Calculations on tetragonal PuAgAsO (P4/nmm) with HSE06 yield a calculated bandgap energy of 0.00 eV.
With r²SCAN, we obtain for Sc4IrCu3 (P4/mmm) a formation energy of -0.50 eV/atom.
With HSE06, we obtain for rhombohedral K₃Sc₃NpS₈ (R3̄m) a calculated lowest direct bandgap of 3.01 eV.
With r²SCAN+rVV10, we obtain for HfSi4C3Ge2 (Cm) a DOS within ~0.2 eV of EF of 0.167 states/eV per atom.
Calculations on a cubic Cs₂RbYBr₆(331) slab (Fm3̄m) with r²SCAN (remark: perhaps lowered by a distortion) yield a surface formation energy of 0.16 J/m².
Calculations on SbTe glass (atomic ratio Sb:Te = 59:41) with r²SCAN+rVV10 (remark: a learned potential made the glass) yield a specific heat capacity in the harmonic approximation at 100 K of 0.170 J g⁻¹ K⁻¹, a specific heat capacity in the harmonic approximation at 150 K of 0.186 J g⁻¹ K⁻¹, a specific heat capacity in the harmonic approximation at 200 K of 0.192 J g⁻¹ K⁻¹, a specific heat capacity in the harmonic approximation at 250 K of 0.195 J g⁻¹ K⁻¹, a specific heat capacity in the harmonic approximation at 300 K of 0.197 J g⁻¹ K⁻¹ and a specific heat capacity in the harmonic approximation at 400 K of 0.199 J g⁻¹ K⁻¹.
With HSE06, we obtain for MoF5 (C2/m) a calculated lowest direct bandgap of 2.42 eV.
With r²SCAN + spin-orbit coupling, we obtain for p-type transport in trigonal Sr₂H₃I (P3̄m1) a maximum S²σ/τ at 300 K of 6.2 ×10¹⁰ W/(m K² s), a maximum S²σ/τ at 600 K of 14 ×10¹⁰ W/(m K² s) and a maximum S²σ/τ at 900 K of 20 ×10¹⁰ W/(m K² s).
With PBEsol+DMFT, we obtain for MnP-type PdSi (Pnma) (under uniaxial strain of -3.6% in the [001] direction) a calculated bandgap energy of 0.00 eV. When unstrained PdSi (B31, Pnma) is measured, the band gap is 0 eV (a metal, no gap).
Calculations on PdAuF5 (P-1) with HSE06 yield a clamped-ion dielectric permittivity ε(∞) of 3.45, an index of refraction (n) of 1.86, a birefringence δ of 0.329, a reflectance in the transparent region below the gap of 0.090 and an optical polarizability of 11.3 Å³ per formula unit.
Calculations on rock-salt LiCl (Fm3̄m) (temperature: 900, bands: hse06, doping: 21) with Boltzmann transport at a constant relaxation time (r²SCAN's bands fitted to HSE06's, with spin-orbit coupling) yield a S (n-type, 10²¹ cm⁻³, 900 K, constant τ) of -114 uV/K, a conductivity mass for n-type doping of 10²¹ cm⁻³ at 900 K of 0.55 m_0, a Nv*K* (n-type, n = 10²¹ cm⁻³, T = 900 K) of 4.1, a (S²σ)_max for electron doping (CRTA, τ = 10 fs, T = 900 K) of 67.0 μW/(cm K²), a maximum n-type power factor along the best axis at 900 K (τ = 10 fs) of 67.0 μW/(cm K²) and an n-type power factor anisotropy at 900 K (best-axis peak over worst-axis value at the same doping) of 1.0.
Calculations on tolbachite (CuCl₂) with PBEsol yield a V/N of 22.3 Å³ per atom. Experimentally, it has a volume of 21.92 Å³/atom (diffraction).
With PBEsol, we obtain for tetragonal Au₈Ag (I4/mmm) a D_calc of 18.34 g/cc, an average nearest-neighbor distance ⟨dNN⟩ of 2.873 angstrom, a lattice parameter along the a axis of 8.642 angstrom, a unit-cell edge length c of 4.082 angstrom and a mean distance between the Au site and its first-shell neighbors of 3.031 angstrom.
Calculations on Ag5Cd8 (I-43m) with r²SCAN yield a second-order elastic constant C11 of 136 GPa, a second-order elastic constant C12 of 52.0 GPa and a second-order elastic constant C44 of 41.3 GPa.
With a dielectric-dependent hybrid + spin-orbit coupling, we obtain for the SrZr₀.₅Hf₀.₅O₃/PbHfO₃ heterojunction, coherently strained to (001)-oriented SrZr₀.₅Hf₀.₅O₃ a VBO (SrZr₀.₅Hf₀.₅O₃ − PbHfO₃) of -1.277 eV, a calculated Eg(SrZr₀.₅Hf₀.₅O₃) of 6.167 eV and a calculated Eg(PbHfO₃) of 3.581 eV.
With r²SCAN, we obtain for PdAu5Zn4 (P4/mmm) an average QTAIM atomic volume of Pd of 15.6 Å^3, an average QTAIM atomic volume of Au of 19.4 Å^3 and an average QTAIM atomic volume of Zn of 11.1 Å^3.
With LDA, we obtain for tetragonal MnAlSn (I4mm) a calculated smallest valence-to-conduction band gap at the same k-point of 0.489 eV.
With r²SCAN, we obtain for Ga2SeTe2 (Imm2) (+2.25% uniaxial strain along [100]) a calculated bandgap energy of 1.41 eV. Experimentally, unstrained Ga2SeTe2 (defect zincblende, vacancies without long-range order, F-43m) has a band gap of 1.27 eV (optical transmission and reflectance).
Calculations on orthorhombic Ta₂Al₃In (Fmmm) with OFR2 yield a DOS within ~0.2 eV of EF of 0.585 states/eV per atom.
With r²SCAN, we obtain for monoclinic Sr₂SnGe (P2₁/m) a 4p orbital population per Ge atom (occupied states) of 3.6 and a barycentre of the filled part of the Ge 4p band referenced to the Fermi energy of -2.23 eV.
Calculations on an orthorhombic La₂Cu₂Ga(100) slab (Immm) (film 6.4 angstroms in thickness) with r²SCAN yield a WF of 3.06 eV.
Calculations on orthorhombic Ca₃GaN₃ (Cmcm) with r²SCAN shifted to the HSE06 gap yield a calculated onset energy in excess of the band gap Eg of 0.07 eV, an optical absorption edge at 10 μm⁻¹ (direct transitions only) of 2.39 eV, a direct absorption coefficient at 589 nm of 3.4 per μm and a theoretical maximum power conversion efficiency of a 0.5 μm thick solar cell from direct absorption of 29.1 %.
Calculations on orthorhombic PbVO₃Cl (Pnma) with HSEsol yield a lattice parameter along the a axis of 10.130 angstrom, a unit-cell parameter b of 5.214 angstrom and a unit-cell edge length c of 7.136 angstrom. When it is measured, a = 10.022, b = 5.288, c = 7.171 Å (single crystal, 153 K, single-crystal X-ray diffraction, on the paper's own axes).
Calculations on trigonal La₃Zn₂Al (P3̄m1) with r²SCAN yield an average QTAIM atomic volume of La of 25.8 Å^3, an average QTAIM atomic volume of Zn of 26.7 Å^3 and an average QTAIM atomic volume of Al of 31.0 Å^3.